According to DFT (r2SCAN), Ga6Hf3Mn2(001) (space group Pmmn, orthorhombic) (Ga termination above Ga and 4 Mn) has an electron work function of 4.47 eV.

At the hybrid DFT (HSE06) level, Hf2Nb2N3 (space group I4/mmm) shows a calculated band gap E_g of 0.00 eV.

According to DFT (PBEsol), CdMgZnSSe2 (space group Cc) (+1.5% uniaxial strain along [010], other dimensions held) has a lowest zone-center optical phonon frequency (negative if imaginary) of 47.08 cm^-1, an average high-frequency dielectric constant of 6.085 and a long-wavelength refractive index n_∞ averaged over polarisation directions of 2.467.

At the DFT (r2SCAN) level, AgLaZn (space group Pnma, orthorhombic) shows a Zn 3d PDOS per atom integrated over occupied states of 9.9 and an E_F-referenced center of mass of the occupied Zn 3d partial DOS of -7.34 eV.

At the r2SCAN+rVV10 level, NaAg2Br3 (space group I4/mmm) shows a m_h* (ab plane) of 0.43 m_0.

At the r2SCAN+U level, the (0001) surface of Ba2La2CoTe2O12 (space group R-3) (ending in Ba over 3 O) shows a surface formation energy of 0.52 J/m^2.

At the HSE06 with spin–orbit coupling level, hole carriers in FLa2NSe (space group C2/m, monoclinic) shows a largest ratio of power factor to scattering time at 300 K of 19 ×10¹⁰ W/(m K² s), a largest ratio of power factor to scattering time at 600 K of 31 ×10¹⁰ W/(m K² s) and a largest ratio of power factor to scattering time at 900 K of 36 ×10¹⁰ W/(m K² s).

At the DFT (r2SCAN) level, SrIrPt (space group Imma) shows a CIE L* of 84, a CIE 1976 a* coordinate of 3, a CIELAB b* (+ yellow, − blue) of 4 and a C* (CIELAB color) of 5.

At the r2SCAN+rVV10 with HSE06 band edges level, Ga2O3(100) [C2/m] on a FeAs2(101) [Pnnm] substrate shows a ΔE_v (Ga2O3 relative to FeAs2) of -3.15 eV and a ΔE_c (Ga2O3 relative to FeAs2) of -0.31 eV.

According to DFT (r2SCAN), AgGa2InLa (space group I-4m2, tetragonal) has an elastic stiffness C11 of 131 GPa, an elastic stiffness C12 of 41.8 GPa, an elastic stiffness C13 of 52.7 GPa, an elastic stiffness C33 of 136 GPa, an elastic stiffness C44 of 57.5 GPa and an elastic stiffness C66 of 42.2 GPa.

At the DFT (r2SCAN) level, Au6MgMn (space group C2/m, monoclinic) shows a calculated band gap in the presence of spin-orbit coupling of 0.00 eV.

According to DFT (r2SCAN), AlF5K2 (space group P4/mmm, tetragonal) has a cell volume per atom of 16.1 Å3/atom. Experiment gives it a volume of 16.45 Å³/atom (diffraction).

According to vdW-DF2, MnO6PbW (space group P312, trigonal) (UUDD spin arrangement) has a calculated band gap E_g of 1.04 eV.

According to DFT (r2SCAN), Ga2Pt3Si4(051) (space group Imm2, orthorhombic) has a surface formation energy of 1.12 J/m^2.

According to hybrid DFT (HSE06), Cs2HgS2 (space group Pbam) has a calculated band gap E_g of 3.29 eV.

According to hybrid DFT (HSE06), HfN4Sr2Zr (space group R-3m, rhombohedral) has a cell volume per atom of 14.3 Å3/atom.